r²SCAN predicts that hexagonal Sn$_{3}$La$_{5}$C (P6$_{3}$/mcm) has a magnetic moment of 0.10 μB/atom.
PBE0@PBE gives tetragonal SnPbSe$_{2}$ (1 0 0) (P4/nmm) (slab thickness = 6.5 Å) a surface electron affinity of 3.59 eV.
HSEsol predicts that triclinic Al$_{2}$CdLi$_{2}$Te$_{5}$ (P1) has a volume of 30.1 Å³/atom.
GGA-PBEsol gives CuAgAl2S4 (I-4) a longitudinal speed of sound in a polycrystal of 5.611 km/s, a transverse speed of sound in a polycrystal of 2.701 km/s and an elastic Debye temperature of 336.9 K.
r2SCAN+rVV10 predicts that Li8OF3 (R-3m) has a magnetic moment of 0.00 μB/atom.
SevenNet-l3i5 (machine-learned potential) predicts that cubic Zn$_{3}$MgO$_{4}$ (P$\bar{4}$3m) has a volume of 12.4 Å³/atom.
r2SCAN+rVV10 gives trigonal RhBiTe (P3m1) a volume of 24.4 Å³/atom.
In experiments on PdTe (P63/mmc), the resistivity is 61.7 μΩ cm (NiAs-type hexagonal, single crystal, 300 K, four-probe resistivity). GGA-PBEsol gives kotulskite (PdTe) (P6$_{3}$/mmc) a resistivity at 300 K of 21.6 μΩ cm.
r2SCAN+rVV10 predicts that monoclinic Hg$_{2}$Sb$_{3}$I (C2/c) (remark: without LO-TO splitting) has a highest zone-center phonon of 182 cm-1.
r²SCAN gives H-LaBO$_{3}$ a formation energy of -3.33 eV/atom.
PET-OMAD-S (machine-learned potential) predicts that cubic ScZr$_{3}$ (Pm$\bar{3}$m) has a volume of 22.2 Å³/atom.
r2SCAN+rVV10 gives orthorhombic Be$_{2}$RbCN$_{3}$ (Cmcm) a shear modulus of 38 GPa and a Young's modulus of 98 GPa.
r²SCAN predicts that hexagonal Al$_{2}$Pt$_{3}$Zr$_{3}$ (P6$_{3}$/mcm) has a magnetic moment of 0.00 μB/atom.
r²SCAN gives tetragonal Be$_{2}$Cu$_{2}$Rh (P4/mmm) a density of 7.91 g/cm³, an energy above competing phases of 53 meV/atom, a cohesive energy of 4.48 eV/atom and a states at Fermi level of 0.27 per eV per atom.
GGA-PBE predicts that Li2O (Fm-3m) has a lowest optical phonon at the zone centre (negative if imaginary) of 431.9 cm⁻¹.
HSE predicts that orthorhombic Li$_{2}$Te$_{2}$O$_{5}$ has a calculated band gap of 4.21 eV.
PET-MAD-S 1.6 (machine-learned potential) gives tetragonal AlGa$_{2}$PAs$_{2}$ (I$\bar{4}$m2) a lowest optical phonon at the zone centre (negative if imaginary) of 85.40 cm⁻¹.
DD-RSH-CAM with spin-orbit coupling predicts that tetragonal AgTlI$_{2}$ (I4/mcm) has a calculated excess of the least direct gap over the band gap by DD-RSH-CAM of 0.00 eV.
r²SCAN gives hexagonal ZrHS (P$\bar{6}$m2) a formation energy of -1.17 eV/atom.
r²SCAN predicts that monoclinic Sn$_{4}$AuRb$_{5}$ (Cm) has a density of 3.79 g/cm³ and a cohesive energy of 2.34 eV/atom.
r²SCAN gives cubic FeGdCaH$_{6}$ (F$\bar{4}$3m) a volume of 9.4 Å³/atom.
linear response in PBEsol predicts that rock-salt LuS (Fm$\bar{3}$m) has an electron-phonon coupling λ of 0.69.
r2SCAN, static, by perturbation theory gives triclinic Nb$_{2}$Se$_{3}$Cl$_{4}$ (P1) a powder-averaged static d of 8.70 pm/V and a largest static d for like polarisations of 14.62 pm/V.
r2SCAN+U+rVV10 predicts that orthorhombic MnNiBr$_{4}$ (P2$_{1}$2$_{1}$2) has a density of 4.91 g/cm³.
r2SCAN+rVV10 gives rhombohedral CdTl$_{2}$O$_{2}$ (R$\bar{3}$m) a density of 9.91 g/cm³, an energy above competing phases of 9 meV/atom and a cohesive energy of 3.25 eV/atom.
r²SCAN gives LaZnGa (P63/mmc) a formation energy of -0.60 eV/atom.
r²SCAN predicts that orthorhombic CdNa$_{2}$O$_{2}$ (Pccn) has a density of 4.17 g/cm³, an energy above competing phases of 42 meV/atom and a cohesive energy of 3.09 eV/atom.
GGA-PBEsol predicts that tetragonal AlAgRuTi (I$\bar{4}$m2) has a lattice constant a of 3.734 Å, a lattice constant c of 8.510 Å, a density of 7.943 g/cm³ and a mean distance to the nearest neighbour of 2.640 Å.
r²SCAN gives tetragonal Ru$_{2}$BaSb$_{2}$ (I4/mmm) a volume of 24.6 Å³/atom.
r²SCAN gives hexagonal CuMgY (P$\bar{6}$2m) a volume of 21.3 Å³/atom.
r²SCAN gives orthorhombic AgPd$_{3}$Sc (Cmmm) an energy above competing phases of 28 meV/atom.
r²SCAN gives orthorhombic IrNa$_{4}$O$_{4}$ (Pmmm) a volume of 15.0 Å³/atom.